As measured, Bi2Ge2Te5 (P-3m1) has a formation enthalpy of -210 kJ/mol (powder, 298 K, EMF of concentration cells). When hexagonal Bi2Ge2Te5 (P-3m1) is calculated with r2SCAN+rVV10, the formation energy is -0.15 eV per atom.
When Ag2CdGeCl6 (R3) is calculated with HSE06, the computed E_gap is 3.64 eV.
We ran r2SCAN+U+rVV10 on FeWCl5 (iron tungsten chloride) (No. 15) and found that its stiffness coefficient c46 is 2.4 GPa.
When LaNi4As2 (lanthanum nickel arsenide) (No. 136) is calculated with r2SCAN, the mean atomic volume is 14.9 Å3/atom.
When the Nb-Sn compound NbSn2 (No. 181) is calculated with AM05, the density of states within about 0.2 eV of the Fermi energy is 0.574 states/eV per atom.
When LaMgCoGe2 (lanthanum magnesium cobalt germanide) (No. 119) is calculated with r2SCAN, the free-carrier plasma frequency is 1.71 eV, the rms band velocity at the Fermi level is 2.52 ×10⁵ m/s, the product of electrical resistivity ρ and carrier mean free path λ is 50.9 ×10⁻¹⁶ Ω m², the lowest plasma frequency ωp is 1.70 eV, the maximum plasma energy ħω_p is 1.71 eV and the resistivity–mean free path product along the best axis is 50.0 ×10⁻¹⁶ Ω m².
When Sc2S3 (R-3m) is calculated with r2SCAN+rVV10, the valence-band hole effective mass within the ab plane is 1.2 m₀ and the c-axis hole effective mass is 0.48 m₀.
We ran r2SCAN on Cr4GaC2P (No. 187) and found that its modulus of rigidity is 86.3 GPa, its Young's modulus of elasticity is 215 GPa, its Poisson ratio (ν) is 0.24, its D_calc is 6.01 g/cm³, its incompressibility K is 139 GPa and its universal anisotropy factor AU is 0.40.
We ran Stillinger-Weber (force field) on HgCdSTe (No. 160) (-1% isotropic strain within the (0001) plane) and found that its wavenumber of the lowest-lying optical phonon at the Brillouin zone centre (negative if imaginary) is 55.84 cm^-1.
We ran r2SCAN with spin–orbit coupling on the Fe-Rh-Zn-Al compound Fe2Rh4ZnAl (No. 123) and found that its magnetic anisotropy constant K is -0.038 MJ/m³, its MCA energy is -0.012 meV per magnetic atom and its μ₀M_spin is 0.99 T.
When barium aluminum tantalate (No. 123) is calculated with HSE06, the formation energy is -3.10 eV per atom.
As measured, LuPO4 (I41/amd) has a volume of 11.40 Å³/atom (diffraction). We ran LDA on zircon-type lutetium(III) phosphate and found that its mean atomic volume is 11.1 Å3/atom.